Calculated properties

| compound | symmetry | case | measured | theory | remark | result |
|---|---|---|---|---|---|---|
| chalcopyrite cadmium tin arsenide | No. 122 | cadmium vacancy (V_Cd) | - | r²SCAN+rVV10 with HSE06 band edges | - | (0/−1) defect level above the top of the valence band 0.02 eV; (0/−1) defect level below the bottom of the conduction band 0.25 eV; (−1/−2) defect level above the top of the valence band 0.08 eV; (−1/−2) defect level below the bottom of the conduction band 0.19 eV |
| Mg2ScTi3S8 | R-3m | u: 5.3, j: 0.68, double counting: fixed, bands: r2scan, kelvin: 600 | - | r²SCAN+DMFT at 600 K with U = 5.3 eV, J = 0.68 eV and a fixed double counting, paramagnetic | - | charge gap of the paramagnetic DMFT solution 0.0 eV; largest long-lived local moment of the paramagnet along a single axis from dynamical mean-field theory 0.77 Bohr magnetons; largest single-axis instantaneous local moment from dynamical mean-field theory 1.53 Bohr magnetons |
| CoMnSc2O6 | No. 14 | at 600 K | - | r²SCAN+U | - | lattice component of thermal conductivity (κl) 2.6 W m-1 K-1; isotopically pure κph 2.6 W m-1 K-1; phonon thermal conductivity κph in grains of size 100 nm 2.4 W m-1 K-1; lattice component of thermal diffusivity 0.67 mm²/s; isochoric volumetric heat capacity 3.83 MJ/(m³ K); heat-capacity-weighted relative anharmonic linewidth (% of phonon frequency) 6.7 |
| C6H16Cl2CuN8O2S2 | No. 14 | - | volume = 10.73 Å³/atom (298 K, diffraction) | r²SCAN+rVV10 | - | V/N 10.2 Å3/atom |
| Sn–Te glass (15 at.% Sn and 85 at.% Te) | - | - | - | r²SCAN+rVV10 | a learned potential made the glass; this method failed its lab check; its conductivities tend to be low | κAF at 600 K 0.163 W m-1 K-1 |
| Ni4O3(OH)2 | P-3m1 | - | - | r²SCAN+U+rVV10 | - | magnetic moment 0.00 μB/atom |
| SnSbS2Br | No. 11 | - | - | r²SCAN+rVV10 | - | EFG tensor eigenvalue Vzz for Sn -18.7 ×10²¹ V/m²; Sn-site field-gradient asymmetry parameter 0.56; EFG tensor eigenvalue Vzz for Sb -15.3 ×10²¹ V/m²; Sb-site field-gradient asymmetry parameter 0.29; magnitude of the Sb quadrupole coupling constant 201 MHz; highest NQR transition frequency for Sb 59.2 MHz |
| ScTa3Fe7Ni | P3m1 | double counting: fixed, bands: pbesol, kelvin: 600 | - | PBEsol+DMFT at 600 K with a fixed double counting | - | magnetic-ion PDOS normalized to the total DOS at the poorer DMFT gap edge (0 when the gap is absent or determined by a wide band) 0.00 % |
| Sc4Ru2PdSn | R-3m | - | - | r2SCAN | - | absorption cross section per unit volume of a small sphere in water from 400 to 700 nm 16 μm²/μm³; absorption cross section per unit volume of a small sphere in water from 700 to 1350 nm 7.7 μm²/μm³ |
| Ga6Ge5 | No. 167 | neutral germanium-on-gallium antisite defect (Ge_Ga), 44-atom cell, Ga-rich | - | PBEsol | doubtful | energy of formation 0.49 eV |
| germanium monosulfide (GeS) | No. 156 | - | - | r²SCAN+rVV10 | - | excess energy of the non-polar reference phase over the polar crystal 242 meV/atom |
| K3Ag3As2 | R-3m | - | - | r²SCAN with spin–orbit coupling | - | σaa/τ at zero doping and T = 600 K 3.2e-05 ×10¹⁸ per Ω m s; σaa/τ at zero doping and T = 900 K 0.0041 ×10¹⁸ per Ω m s; undoped conductivity σ along lattice vector c divided by scattering time τ at 900 K 0.00093 ×10¹⁸ per Ω m s |
| CaRh3GaGe | P-6m2 | - | - | r2SCAN | - | ρλ along the worst axis 31.1 ×10⁻¹⁶ Ω m² |
| Ge3SSe5 | No. 157 | - | - | HSE06+D3(BJ) | - | calculated energy band gap 0.52 eV |
| La4AuO7 | C2/m | - | - | r2SCAN | has imaginary modes; may be too low, without LO-TO splitting | highest phonon frequency ω_max 593 cm-1 |
| Pd2Ag | No. 139 | - | - | r2SCAN | - | ε1 at 633 nm -10; imaginary part of the dielectric function at 633 nm 17 |